First-principles data

At the r2SCAN+rVV10 level, O3-CrKO<sub>2</sub> shows a computed min. direct gap of 2.95 eV. At the DFT (PBE) level, trigonal LiZrCuP<sub>2</sub> (lithium zirconium copper phosphide) (P3m1, #156) shows a cell volume per atom of 15.9 Å^3/atom. According to PBE+D3(BJ), a two-dimensional structure of monoclinic HfS<sub>3</sub> (hafnium sulfide) (P2<sub>1</sub>/m, #11) (1-layer slab) has a CBM depth below vacuum of 4.83 eV. Experiment gives Nb (Im-3m) a volume of 18.07 Å³/atom (diffraction). At the DFT (PBEsol) level, Nb shows a cell volume per atom of 17.5 Å^3/atom. According to DFT (PBE), marcasite-type FeP<sub>2</sub> (Pnnm, #58) has a computed smallest direct gap of 0.617 eV. According to r2SCAN+rVV10, from the optical spectrum, TlLi3N (No. 156) has a plasma frequency of the Drude term of 4.04 eV. At the a learned potential, quasi-harmonic to first order, on a structure that the potential relaxed and DFT didn't level, orthorhombic Ni<sub>3</sub>Si<sub>7</sub>P<sub>10</sub> (Pmm2, #25) shows an α<sub>L</sub> (directional avg., 300 K, ML potential) of 3.6 ppm/K, a mean α<sub>L</sub> (ML potential, 300–1000 K) of 4.7 ppm/K, a thermodynamic Grüneisen parameter at room temperature computed with a machine-learned interatomic potential of 0.62, a thermal pressure coefficient at room temperature from a machine-learning potential of 1.21 MPa/K, an a-axis CTE at room temperature (MLIP) of 2.3 ppm/K and a linear thermal expansivity parallel to b at room temperature (machine-learned force field) of 3.6 ppm/K. At the r2SCAN+D3(BJ) level, NaCl-type BaS (under biaxial strain of +0.5% in the (001) plane) (remark: doubtful) shows an effective mass of electrons of 0.43 m_0. According to r2SCAN+rVV10, monoclinic KLiAg<sub>2</sub>S<sub>2</sub> (potassium lithium silver sulfide) (P2<sub>1</sub>/m, #11) has a cell volume per atom of 21.6 Å^3/atom. As measured, LiI (Fm-3m) has a band gap of 5.9 eV. At the GW (G0W0@PBE) level, LiI (Fm-3m) shows a computed smallest direct gap of 6.103 eV. At the r2SCAN with spin-orbit coupling level, trigonal GeAsTe (P-3m1, #164) shows an E<sub>inv</sub> (r2SCAN, negative for inverted bands) of -0.97 eV. At the r2SCAN+D4 level, (S4)(BBr4)2 (C2/m) shows a mass per unit volume of 3.18 g/cc. At the r2SCAN meta-GGA level, cubic LaCu<sub>3</sub>Ru<sub>4</sub>O<sub>12</sub> (lanthanum copper ruthenium oxide) (Im-3, #204) shows a mass per unit volume of 7.37 g/cc, a decomposition energy ΔE<sub>d</sub> (compound minus competing phases) of 5 meV atom⁻¹, a cohesive energy of 5.12 eV atom⁻¹ and a total DOS at the Fermi energy of 0.36 per eV per atom. At the r2SCAN+U level, orthorhombic V<sub>10</sub>K<sub>5</sub>O<sub>4</sub>F<sub>17</sub> (Cmmm, #65) shows a mass per unit volume of 3.76 g/cc and a decomposition energy ΔE<sub>d</sub> (compound minus competing phases) of 122 meV atom⁻¹. In experiments on Zr (Im-3m), the volume is 23.72 Å³/atom (diffraction). At the DFT (PBEsol) level, face-centered cubic Zr shows a cell volume per atom of 22.3 Å^3/atom. According to r2SCAN meta-GGA, hexagonal Lu<sub>2</sub>PbC (lutetium lead carbide) (P6<sub>3</sub>/mmc, #194) has a r2SCAN plasma frequency of 4.58 eV, a r2SCAN resistivity of a square wire of width 8 nm at room temperature of 38.8 micro-ohm cm, a r2SCAN electron-phonon resistivity at 77 K in the Ziman approximation of 8.69 micro-ohm cm, a r2SCAN relative temperature coefficient of the electron-phonon resistivity, d(ln ρ)/dT, at room temperature of 0.35 % per K, a Drude relaxation time at room temperature (r2SCAN) of 5.9 fs and a ratio of the largest to the smallest principal resistivity calculated with r2SCAN of 14.20. According to r2SCAN+U, monoclinic FeWCl<sub>5</sub> (iron tungsten chloride) (C2/m, #12) has a magnetic moment of 0.00 μB/atom. According to RPBE, rhombohedral ordered Sc<sub>0.5</sub>Ga<sub>0.5</sub>N (R-3m, #166) (under biaxial strain of +1% in the (0001) plane, other dimensions fixed) has a strain energy of 3.060 meV atom⁻¹ and an average of the two in-plane principal stresses (tension taken as positive) of 4.678 GPa. According to r2SCAN meta-GGA, tetragonal TlSr<sub>2</sub>TaO<sub>6</sub> (thallium strontium tantalum oxide) (I4/m, #87) has a magnetic moment of 0.00 μB/atom. According to PET-OMAD-S (machine-learned potential), cubic IrCuAl intermetallic (F-43m, #216) has a longitudinal sound speed in the polycrystalline material of 4.245 km s⁻¹, a transverse sound velocity v<sub>t</sub> of the polycrystalline aggregate of 1.164 km s⁻¹ and a Debye temperature from elastic constants of 160.7 K. At the SevenNet-l3i5 (machine-learned potential) level, orthorhombic TiNiSi<sub>4</sub> (titanium nickel silicide) (Amm2, #38) shows a lowest ω<sub>opt</sub>(Γ) (< 0 if imaginary) of 30.73 cm⁻¹. Experiment gives MnI2 (hexagonal, P-3m1) an ordered moment of 4.6 μB (for Mn, neutron diffraction). According to DFT (PBEsol), MnI2 (C2/m) has a maximum spin magnetic moment on a single atom of 4.351 μ_B. At the r2SCAN meta-GGA level, tetragonal Li<sub>3</sub>Na<sub>2</sub>B<sub>5</sub>O<sub>10</sub> (I-4, #82) shows a mass per unit volume of 3.01 g/cc, a decomposition energy ΔE<sub>d</sub> (compound minus competing phases) of 67 meV atom⁻¹ and a cohesive energy of 5.76 eV atom⁻¹. According to HSE06 hybrid DFT, tetragonal CaSO<sub>4</sub> (P4<sub>2</sub>/mcm, #132) has a computed min. direct gap of 6.52 eV.